First-principles data

When Zr2Co2Sn [Cmmm] is calculated with r2SCAN, the mean atomic volume is 17.7 A^3/atom.
We ran r2SCAN on rhombohedral Nb3Fe8Ir [No. 160] and found that its mean atomic volume is 13.3 A^3/atom.
We ran PBEsol on orthorhombic Cu2PbSe2Te [No. 44] and found that its mean atomic volume is 25.3 A^3/atom.
We ran HSE06 on Sc2SeO [R-3m] and found that its mean atomic volume is 15.2 A^3/atom.
We ran r2SCAN on anatase (titanium(IV) oxide) and found that its mean atomic volume is 11.4 A^3/atom. Experimentally, it has a volume of 11.17 Å³/atom (diffraction).
When Cu2Ni3Sn2 [Cm] is calculated with MACE-MPA-0 (machine-learned potential), the mean atomic volume is 15.6 A^3/atom.
When tetragonal NaAlTe2 [No. 122] is calculated with HSE06+D3, the mean atomic volume is 30.7 A^3/atom.
We ran PET-MAD-S 1.6 (machine-learned potential) on YSn [Cmcm] and found that its mean atomic volume is 27.7 A^3/atom.
When monoclinic Pd4Au6Po4Te7 [No. 12] is calculated with r2SCAN+rVV10, the mean atomic volume is 24.1 A^3/atom.
When monoclinic KFePdO4 [No. 10] is calculated with r2SCAN+U, the mean atomic volume is 14.2 A^3/atom.
We ran PBEsol on Pd2Pt2CoNi [P4mm] (1 + 1 superlattice) and found that its mean atomic volume is 13.5 A^3/atom.
When monoclinic Sr2MnPaS6 [No. 14] is calculated with r2SCAN, the mean atomic volume is 23.7 A^3/atom.
We ran HSE06 on monoclinic Cu2CdSiS4 [No. 7] and found that its mean atomic volume is 19.6 A^3/atom. As measured, Cu2CdSiS4 (Pmn21) has a volume of 19.24 Å³/atom (diffraction).
When tetragonal Na2InGaSe4 [No. 121] is calculated with r2SCAN, the mean atomic volume is 28.6 A^3/atom.
When tetragonal tantalum(IV) oxide (TaO2) [No. 88] is calculated with r2SCAN, the mean atomic volume is 11.7 A^3/atom. Experimentally, TaO2 (I41/a) has a volume of 11.31 Å³/atom (diffraction).
When orthorhombic IrAl4 [No. 65] is calculated with r2SCAN, the mean atomic volume is 16.3 A^3/atom.
When orthorhombic BiSeS [No. 36] is calculated with vdW-DF-cx, the mean atomic volume is 25.6 A^3/atom.
When rhombohedral FeNiSi4 [No. 166] is calculated with r2SCAN, the mean atomic volume is 12.7 A^3/atom.
When wurtzite-derived Zn2PN3 (uniaxial strain ε = +2% along [100]) is calculated with PBEsol, the mean atomic volume is 10.5 A^3/atom.
We ran r2SCAN on tetragonal MgAg2Al [No. 123] and found that its mean atomic volume is 16.8 A^3/atom.
We ran r2SCAN on HoIrPb [P-62m] and found that its mean atomic volume is 21.6 A^3/atom.
When tetragonal MgTaN2 [No. 141] is calculated with r2SCAN, the mean atomic volume is 10.2 A^3/atom.
We ran PET-MAD-S 1.6 (machine-learned potential) on InGa3AlAs2Sb3 [Cm] and found that its mean atomic volume is 27.4 A^3/atom.
We ran PET-MAD-S 1.6 (machine-learned potential) on tetragonal CuGa2AsS2 [No. 119] and found that its mean atomic volume is 20.1 A^3/atom.
We ran r2SCAN on tetragonal CoPt8 [No. 139] and found that its mean atomic volume is 14.9 A^3/atom.
When trigonal In2GaN3 [No. 156] is calculated with PBEsol, the mean atomic volume is 14.1 A^3/atom.
We ran r2SCAN on orthorhombic CsAuHgSe2 [No. 67] and found that its mean atomic volume is 32.2 A^3/atom.
We ran r2SCAN on tetragonal PuAuAs2 [No. 129] and found that its mean atomic volume is 20.6 A^3/atom.
When ThPtSi [I41md] is calculated with r2SCAN, the mean atomic volume is 21.4 A^3/atom.
When NbMnGa [P63/mmc] is calculated with LDA, the mean atomic volume is 13.9 A^3/atom.
When trigonal GaAlP2 [No. 156] is calculated with PET-MAD-S 1.6 (machine-learned potential), the mean atomic volume is 20.4 A^3/atom.
When CsCl-type TiCu is calculated with EAM (force field), the mean atomic volume is 14.7 A^3/atom. When TiCu (P4/mmm) is measured, the volume is 14.08 Å³/atom (diffraction).